The ionization energy of the osmium (Os) atom is 8.44 eV. Tables give the ionization energy of iodine (I) as 10.45 eV. Magnesium (Mg)'s ionization energy is 7.65 eV. The ionization energy of the uranium (U) atom is 6.19 eV. For arsenic (As), the ionization energy is 9.79 eV. Radium (Ra)'s ionization energy is 5.28 eV.